When hcp Ag in P63/mmc (+1% biaxial strain in the (0001) plane, other dimensions held) is calculated with PBE, the in-plane ρ0 × λ (⊥ c) is 8.606 10⁻¹⁶ Ω m², the (ρλ)_c is 9.002 10⁻¹⁶ Ω m² and the average in-plane stress (σxx + σyy)/2 (tensile > 0) is 1.964 GPa. Experimentally, Mo (Im-3m) at ambient pressure has a volume of 15.59 Å³/atom (diffraction). When Mo in Im-3m (at 5 GPa) is calculated with PBE, the cell volume per atom is 15.5 Å^3/atom. When L10 PtZn is calculated with PBE, the C13 is 149.4 GPa, the C33 is 209.3 GPa, the C44 is 78.03 GPa, the Voigt-Reuss-Hill Poisson ratio ν_VRH is 0.338, the longitudinal acoustic velocity (polycrystalline average) is 4.184 km s⁻¹ and the shear sound speed (polycrystalline) is 2.072 km s⁻¹. When H4 Mg1 Ta2 in C2/m, No. 12 is calculated with r2SCAN, the density is 9.97 g/cm3, the cohesive energy per atom is 4.07 eV/atom and the DOS at EF is 0.146 per eV per atom. In experiments on unstrained GaSb (F-43m), the shear modulus is 34.2 GPa (isotropic average of measured elastic constants) and the longitudinal speed of sound is 4.3 km/s. In experiments on unstrained GaSb (cubic, F-43m), the Young's modulus is 76 GPa (298 K). In experiments on unstrained GaSb (sphalerite, F-43m), the Poisson's ratio is 0.3. When GaSb (gallium(III) antimonide) (+1.5% uniaxial strain along [111]) is calculated with PBEsol, the modulus of rigidity (Hill average) is 30.48 GPa, the aggregate Young's modulus Y (VRH) is 75.71 GPa, the energy relative to the unstrained structure is 1.604 meV atom⁻¹, the uniaxial stress (tension positive) is 1.341 GPa, the Voigt-Reuss-Hill Poisson ratio ν_VRH is 0.242 and the longitudinal acoustic velocity (polycrystalline average) is 4.024 km s⁻¹. When Al1 As1 Bi1 In1 in P3m1, No. 156 is calculated with LDA (remark: without LO-TO splitting), the ω_max(Γ) is 289 cm^-1. We ran at 0 K, r2SCAN on Ge1 N6 Th2 W1 in R3, No. 146 and found that its largest clamped electro-optic coefficient is 20.82 pm/V, its clamped Pockels figure of merit n³r maximised over direction is 716.5 pm/V and its max. n³r^S/ε (ε parallel to the field) is 7.31 pm/V. We ran HSE06 on H6 Ir1 Li1 Pb1 in F-43m, No. 216 and found that its calculated minimum direct band gap is 2.80 eV. When Al5 Cu1 Mo1 W1 in P4/mmm, No. 123 is calculated with PBE, the density of states N(E) averaged over approximately EF ± 0.2 eV is 0.122 states/eV per atom. Measurements on RbCl (Fm-3m) find a band gap of 8.3 eV. When B1 rubidium chloride is calculated with GW (G0W0 from LDA), the calculated energy band gap is 7.83 eV. We ran PBEsol on antifluorite Mg2Ge in Fm-3m (at 1.5 GPa) (remark: without LO-TO splitting) and found that its ω_max(Γ) is 262 cm^-1. We ran PBE on inverse perovskite lithium strontium hydride and found that its ΔEf is -0.51 eV/atom. We ran GLLB-SC on B2AlSb3 in I-4m2 and found that its calculated energy band gap is 0.38 eV. When Cs1 La1 Se2 in R-3m, No. 166 is calculated with a fit to the RPA's screening (on r2SCAN's bands), the screening wave vector is 1.19 Å⁻¹. When F4 Na1 Rh1 in Cmmm, No. 65 is calculated with the Bethe-Salpeter equation (on r2SCAN's bands), the exciton singlet–triplet splitting is 765.9 meV and the BSE binding energy of the lowest singlet exciton is 3.469 eV. We ran r2SCAN+U on Cr3 F7 in C2/m, No. 12 and found that its cell volume per atom is 12.9 Å^3/atom. Experimentally, Ca2 N2 Zn1 (I4/mmm) has a volume of 16.26 Å³/atom (diffraction). We ran PBE on Ca2 N2 Zn1 in I4/mmm, No. 139 and found that its cell volume per atom is 16.3 Å^3/atom. When NaBiO3 in Fd-3m is calculated with r2SCAN, the ΔEf is -1.21 eV/atom. When rocksalt strontium monoselenide in Fm-3m, No. 225 (-0.8% uniaxial strain along [110]) is calculated with PBEsol, the harmonic average of the effective mass of holes over crystal directions is 0.403 mₑ, the modulus of rigidity (Hill average) is 29.47 GPa, the aggregate Young's modulus Y (VRH) is 72.91 GPa, the energy relative to the unstrained structure is 0.404 meV atom⁻¹ and the uniaxial stress (tension positive) is -0.507 GPa. We ran LDA on Al4 Sr1 in I4/mmm, No. 139 (compare: elements) and found that its V0 (LDA) is 21.16 Å^3/atom and its LDA-calculated formation enthalpy ΔHf at 0 K is -0.246 eV/atom. We ran GFN1-xTB (tight binding) on ordered InP0.5As0.5 in R-3m, No. 166 and found that its bulk modulus K is 96 GPa. Experiment gives Cd (P63/mmc) a volume of 21.59 Å³/atom (diffraction). We ran PW91 on hcp elemental cadmium in P63/mmc, No. 194 and found that its cell volume per atom is 22.1 Å^3/atom. We ran PBE on Heusler Ni2ZnGe and found that its cell volume per atom is 12.3 Å^3/atom. We ran r2SCAN on H2 W1 in Fm-3m, No. 225 and found that its magnetic moment is 0.00 μ_B/atom. Measurements on unstrained CdSe (zincblende, F-43m) find a band gap of 1.7 eV (300 K). When sphalerite-type cadmium(II) selenide (-0.5% biaxial strain in the (001) plane) is calculated with HSEsol, the calculated energy band gap is 1.44 eV. When BaCrTiF7 in Cc is calculated with r2SCAN, the density is 4.37 g/cm3, the ΔE vs. competing phases is 53 meV atom⁻¹ and the cohesive energy per atom is 5.18 eV/atom. When Be1 S2 Zn1 in P-4m2, No. 115 is calculated with HSE03, the calculated Eg^dir is 3.948 eV. When Cr2 K1 Mn1 S5 in C2/m, No. 12 is calculated with r2SCAN, the max. atomic moment is 3.54 Bohr magnetons, the μ0M is 0.00 T, the absolute value of the spin polarization at EF is 0.0 % and the energy gain of the FM state over the most stable alternative spin configuration is -21 meV per magnetic atom. When As2 Be2 Zn1 in P-3m1, No. 164 is calculated with r2SCAN, the ΔEf is -0.11 eV/atom. We ran r2SCAN on Hg1 O2 Pb1 in R-3m, No. 166 (remark: without LO-TO splitting) and found that its ω_max(Γ) is 630 cm^-1. When Cs2HfCl6 (Fm-3m) is measured, the density is 3.9 g/cm³ (single crystal). We ran r2SCAN+rVV10 on Cs2HfCl6 (caesium hafnium chloride) in P-3m1, No. 164 and found that its density is 4.09 g/cm3, its ΔE vs. competing phases is 8 meV atom⁻¹ and its cohesive energy per atom is 4.20 eV/atom. In the lab, NaTaO3 (orthorhombic, Pnma) at ambient pressure shows a band gap of 4.1 eV (direct). We ran HSE06@PBE on orthorhombic sodium metatantalate in Pnma, No. 62 (at 2 GPa) and found that its calculated energy band gap is 4.59 eV.